DFT results

r2SCAN predicts that TmNiGe2 [Cmcm] has a resistivity times mean free path along worst axis of 24.0 ×10⁻¹⁶ Ω m². r2SCAN+U+rVV10 predicts that hexagonal RbVI3 [P63cm] has an energy above hull of 2 meV/atom, a density of 4.58 g/cm³ and a formation energy with spin-orbit coupling of -1.129 eV/atom. r2SCAN gives β-PbTeO3 (at 300 K) a lattice thermal conductivity within one 100 nm grain (a) of 0.64 W/(m K), a lattice thermal conductivity within one 100 nm grain (b) of 0.64 W/(m K) and a lattice thermal conductivity within one 100 nm grain (c) of 0.70 W/(m K). r2SCAN predicts that Mg2NF [R-3m] has an energy of formation of -1.96 eV/atom. r2SCAN+rVV10 gives tetragonal MgF2(101) on top of anticotunnite Cs2S(101) a work of separation of 0.433 J/m², a shortest distance across of 2.48 Å and an interface dipole of 2.03 eV. r2SCAN+U predicts that the (100) facet of orthorhombic SrMnO(BO3) [Pnma] (O termination above B, from the bulk band edges) has a surface ionization energy of 5.67 eV. OFR2 gives trigonal Mn3Fe2Pt [P3m1] (remark: not the ground state; doubtful: it includes the strain energy of another functional's geometry) an energy of formation of 0.22 eV/atom. r2SCAN with spin–orbit coupling gives monoclinic NiPt6Cu [C2/m] a magnetic anisotropy constant of 0.89 MJ/m³, a magnetic anisotropy energy of 0.64 meV per magnetic atom, a magnetic anisotropy field of 8.5 T, a magnetic hardness parameter of 4.02, a bound on the energy product of 14 kJ/m³ and a spin magnetisation of 0.26 T. r2SCAN gives NbW4Ir5 [P4/mmm] a mean Bader charge (Nb) of 1.14 e, a mean Bader charge (W) of 0.92 e and a mean Bader charge (Ir) of -0.97 e. PBEsol gives monoclinic BaO2 [C2/m] a volume of 16.0 Å³/atom. Experiment gives BaO2 (I4/mmm) a volume of 16.52 Å³/atom (diffraction). r2SCAN+D3 gives Th3P4-type La3S4 an energy of formation of -2.52 eV/atom. As measured, it has a formation enthalpy of -401 kcal/mol (298 K). r2SCAN gives Mn2FeNi6Ir3 [P-3m1] a shear modulus of 123 GPa and a Young's modulus of 311 GPa. r2SCAN with HSE06 band edges gives a native O interstitial in orthorhombic Sr2PO3N [Pnma] (in the growth that favours it most) a formation energy with Fermi level in mid gap of 3.60 eV. r2SCAN with the coupling to phonons predicts that tetragonal Zr2TaNb6Pb [P4/mmm] has a Sommerfeld coefficient γ in r2SCAN of 54.77 mJ/(mol K²). r2SCAN predicts that tetragonal LiSrSb [P4/nmm] has a lowest optical phonon at the zone centre (negative if imaginary) of 75.06 cm⁻¹. r2SCAN+rVV10 with HSE06 band edges gives O on Se's site in rock-salt BaSe [Fm-3m] a unpaired electrons (charge +2) of 0.00, a unpaired electrons (charge +1) of 1 and a unpaired electrons (charge 0) of 0.00. PBEsol+SOC gives trigonal RaMnTeO6 [P312] a largest spin moment on one atom of 2.673 μB and a largest orbital moment on one atom, in size of 0.025 μB. r2SCAN gives monoclinic Ti3TaMo [C2/m] a states at the Fermi level of 1.17 per eV per atom. r2SCAN predicts that monoclinic CaAl2SiO6 [C2] has an energy above hull of 21 meV/atom, a cohesive energy of 6.39 eV/atom and a density of 3.44 g/cm³. In experiments on CaAl2SiO6 (CaTs pyroxene, monoclinic, C2/c), the density is 3.43 g/cm³. r2SCAN+U gives monoclinic Ca2SnVO6 [P21/c] a mean phonon frequency (Ca) of 215 cm-1, a mean phonon frequency (Sn) of 216 cm-1, a mean phonon frequency (V) of 312 cm-1 and a mean phonon frequency (O) of 417 cm-1. r2SCAN with spin–orbit coupling gives Ba2SrIn2As4 [C2/m] (remark: The undoped crystal's own electrons and holes change the coefficient by 10 μV/K or more up to 10¹⁸ per cm³ at 600 K and up to 10¹⁹ at 900 K, and the second set's often at heavier doping and lower temperature too. Those values, of which some even have their sign reversed, hang on the gap, and on giving electrons and holes the same relaxation time. r2SCAN usually makes a gap too narrow. HSE06 gives these bands a gap of 0.73 eV) a undoped conductivity over relaxation time (best conducting, 300 K) of 0.00046 ×10¹⁸ per Ω m s, a undoped conductivity over relaxation time (best conducting, 600 K) of 0.13 ×10¹⁸ per Ω m s, a undoped conductivity over relaxation time (best conducting, 900 K) of 1.2 ×10¹⁸ per Ω m s, a undoped conductivity over relaxation time (second, 300 K) of 0.00029 ×10¹⁸ per Ω m s, a undoped conductivity over relaxation time (second, 600 K) of 0.072 ×10¹⁸ per Ω m s and a undoped conductivity over relaxation time (second, 900 K) of 0.56 ×10¹⁸ per Ω m s. r2SCAN+rVV10 with HSE06 band edges gives a native Si interstitial in monoclinic GeSiS3 [P21/c] a zero phonon line (electron capture at charge +2) of 1.50 eV, a relaxation energy (electron capture at charge +2) of 0.71 eV, a mean phonon energy (electron capture at charge +2) of 14 meV, a lower bound on the Huang Rhys factor (electron capture at charge +2) of 51.2, a classical barrier to nonradiative capture (electron capture at charge +2) of 0.22 eV and an emission peak if radiative (electron capture at charge +2) of 0.78 eV. r2SCAN+D4 gives rhombohedral Sc2ZrC2Bi2 [R-3m] an energy of formation of -0.71 eV/atom. r2SCAN predicts that hexagonal La4NS3Cl3 [P63mc] has a bulk over shear modulus of 2.71, a longitudinal sound speed of 4.36 km/s, a transverse sound speed of 2.17 km/s, a mean sound speed of 2.43 km/s, a Debye temperature of 248 K and a minimum lattice thermal conductivity of 0.57 W/(m K). r2SCAN+rVV10 gives bct In(101) on top of body-centered cubic W(111) a work of separation of 3.15 J/m², a shortest distance across of 2.83 Å and a contact potential of -0.31 eV. r2SCAN+rVV10 gives monoclinic Ba2P2S6 [P21/c] (at 300 K) a lattice thermal conductivity within one 100 nm grain (a) of 0.96 W/(m K), a lattice thermal conductivity within one 100 nm grain (b) of 0.72 W/(m K) and a lattice thermal conductivity within one 100 nm grain (c) of 1.2 W/(m K). r2SCAN gives monoclinic Sr5CaO6 [C2/m] a static permittivity of 17.8. r2SCAN gives orthorhombic HfGa [Pbcm] a states at the Fermi level per eV per atom of its element (Hf 5d) of 0.61, a states at the Fermi level per eV per atom of its element (Ga 4s) of 0.010 and a states at the Fermi level per eV per atom of its element (Ga 4p) of 0.15. r2SCAN predicts that the (001) facet of tetragonal Lu3MgCo2 [P4/mmm] has a surface energy of 0.92 J/m2. r2SCAN+rVV10 gives monoclinic Ag2GeTe3 [Cc] a states at Fermi level with spin-orbit coupling of 0.003 per eV per atom. r2SCAN+D4 predicts that Be2Zn2SeTe3 [Cm] (remark: doubtful: it includes the strain energy of another functional's geometry) has an energy of formation of -0.58 eV/atom. HSE06 gives cubic ScMnNiPt [F-43m] (on the lattice of ScMnRhPt) a density of states within about 0.2 eV of the Fermi level of 0.425 states/eV per atom, a spin polarisation near the Fermi level of 1.23 % and a largest spin moment on one atom of 4.448 μB.